Computed values

We ran r2SCAN+rVV10 on Li2Tl3Br5 (space group Immm) and found that its mean electron mass is 0.43 electron masses. We ran LDA on A15 V3Ge and found that its volume is 12.8 Å³ per atom. Measurements on it find a volume of 13.48 Å³/atom (diffraction).